Simulation summary

WNbGe in P-62m, No. 189 / PBEsol+DMFT / electronic heat capacity coefficient γ 2.352 mJ/(mol K²)
Ru4Hf3Mg in P4/mmm, No. 123 / r2SCAN / energy above hull 36 meV/atom / cohesive energy 6.40 eV/atom / states at Fermi level 0.41 per eV per atom / unenhanced Sommerfeld coefficient 7.60 mJ/(mol K²) / density 12.19 g/cm³ / formation energy with spin-orbit coupling -0.656 eV/atom
Zn2Co3Ge in C2/m, No. 12 / r2SCAN / energy above hull 56 meV/atom / cohesive energy 3.52 eV/atom / states at Fermi level 0.35 per eV per atom / unenhanced Sommerfeld coefficient 4.92 mJ/(mol K²) / density 9.05 g/cm³
Ba2AuTeSe5 in Cmc21 / r2SCAN+rVV10 / energy above hull 73 meV/atom / cohesive energy 3.75 eV/atom / states at Fermi level 0.20 per eV per atom / unenhanced Sommerfeld coefficient 4.32 mJ/(mol K²) / density 6.38 g/cm³ / formation energy with spin-orbit coupling -1.052 eV/atom
RuBa2NaO6 in Fm-3m, No. 225, (110) slab, 5.8 Å film / PBEsol+DMFT / electronic heat capacity coefficient γ 34.19 mJ/(mol K²)
BaSiN2 in Cmce / r2SCAN / vibrational entropy (50 K) 8.0 J/(mol K) / vibrational entropy (100 K) 24.4 J/(mol K) / vibrational entropy (200 K) 54.4 J/(mol K) / vibrational entropy (298 K) 79.2 J/(mol K) / vibrational entropy (600 K) 135.2 J/(mol K) / vibrational entropy (1000 K) 182.4 J/(mol K)
Y5Au2Sn in I4/mcm / r2SCAN / energy above hull 27 meV/atom / cohesive energy 4.61 eV/atom / states at Fermi level 0.99 per eV per atom / unenhanced Sommerfeld coefficient 18.72 mJ/(mol K²) / density 7.45 g/cm³ / formation energy with spin-orbit coupling -0.805 eV/atom
NiBa2O4 in Fmmm, No. 69 / PBEsol+DMFT / electronic heat capacity coefficient γ 5.271 mJ/(mol K²)
MoP in I41md, No. 109 / r2SCAN / energy above hull 46 meV/atom / cohesive energy 5.17 eV/atom / states at Fermi level 0.59 per eV per atom / unenhanced Sommerfeld coefficient 2.80 mJ/(mol K²) / density 7.29 g/cm³; vs expt.: MoP (P-6m2): Sommerfeld coefficient = 2.38 mJ/(mol K²) (from the heat capacity, on a single crystal), density = 7.2 g/cm³ (X-ray)
AuNi3Sb8 in R-3, No. 148 / PBEsol+DMFT / electronic heat capacity coefficient γ 11.94 mJ/(mol K²)
V3GeN in Cmcm / r2SCAN / energy above hull 15 meV/atom / cohesive energy 5.34 eV/atom / states at Fermi level 0.73 per eV per atom / unenhanced Sommerfeld coefficient 8.60 mJ/(mol K²) / density 6.78 g/cm³
BeMo4B3 in Pmm2, No. 25 / r2SCAN / energy above hull 9 meV/atom / cohesive energy 6.08 eV/atom / states at Fermi level 0.40 per eV per atom / unenhanced Sommerfeld coefficient 7.52 mJ/(mol K²) / density 8.38 g/cm³
Lu4HfMo3O14 in R-3 / harmonic phonons (r2SCAN+U, with PBEsol+U's Born charges) / ratio of the lowest phonon gap's upper edge to its lower (1 if there is no gap) by r2SCAN+U 1.05 / zero-point energy by r2SCAN+U 61.2 meV per atom / vibrational entropy at 298 K by r2SCAN+U 506 J/(mol K) / harmonic heat capacity at 298 K by r2SCAN+U 431 J/(mol K)
Rh3Ru in P63/mmc, No. 194 / PBEsol+DMFT / electronic heat capacity coefficient γ 17.748 mJ/(mol K²); vs expt.: Rh0.75Ru0.25 (alloy, Fm-3m): Sommerfeld coefficient = 4.385 mJ/(mol K²) (low-temperature specific heat)
In3Te in P4/mmm / r2SCAN+rVV10 / energy above hull 127 meV/atom / cohesive energy 2.70 eV/atom / states at Fermi level 0.30 per eV per atom / unenhanced Sommerfeld coefficient 2.84 mJ/(mol K²) / density 7.01 g/cm³ / formation energy with spin-orbit coupling -0.090 eV/atom
CrO2 in Pnma, No. 62 / HSE06, harmonic, at constant volume / harmonic heat capacity at 298 K by HSE06 51.6 J/(mol K)
Al10Fe2Ce in Cmcm, No. 63 / r2SCAN / energy above hull 0.0 meV/atom / cohesive energy 4.09 eV/atom / states at Fermi level 0.25 per eV per atom / unenhanced Sommerfeld coefficient 7.5 mJ/(mol K²) / density 4.27 g/cm³; vs expt.: Sommerfeld coefficient = 14 mJ/(mol K²) (towards 0 K, from the heat capacity, on a polycrystal)
FeRe in C2/m, No. 12, on the lattice of MnFe / PBEsol+DMFT / electronic heat capacity coefficient γ 4.246 mJ/(mol K²)
Ru5TaSc2B2 in P4/mbm, No. 127 / r2SCAN / energy above hull 7 meV/atom / cohesive energy 6.63 eV/atom / states at Fermi level 0.59 per eV per atom / unenhanced Sommerfeld coefficient 13.8 mJ/(mol K²) / density 9.76 g/cm³ / formation energy with spin-orbit coupling -0.642 eV/atom
Ga4Ir4Mg3 in Immm, No. 71 / r2SCAN / energy above hull 86 meV/atom / cohesive energy 4.53 eV/atom / states at Fermi level 0.33 per eV per atom / unenhanced Sommerfeld coefficient 8.6 mJ/(mol K²) / density 10.59 g/cm³ / formation energy with spin-orbit coupling -0.421 eV/atom
IrCo7Ti8 in I4/mmm, No. 139 / PBEsol+DMFT / electronic heat capacity coefficient γ 96.64 mJ/(mol K²)
NiRh6Co in I4/mmm, No. 139 / PBEsol+DMFT / electronic heat capacity coefficient γ 59.312 mJ/(mol K²)
zinc blende CoN / PBEsol+DMFT / electronic heat capacity coefficient γ 5.152 mJ/(mol K²)
PtCa2P2 in C2/m, No. 12 / r2SCAN / energy above hull 57 meV/atom / cohesive energy 4.55 eV/atom / states at Fermi level 0.27 per eV per atom / unenhanced Sommerfeld coefficient 3.15 mJ/(mol K²) / density 5.31 g/cm³ / formation energy with spin-orbit coupling -1.222 eV/atom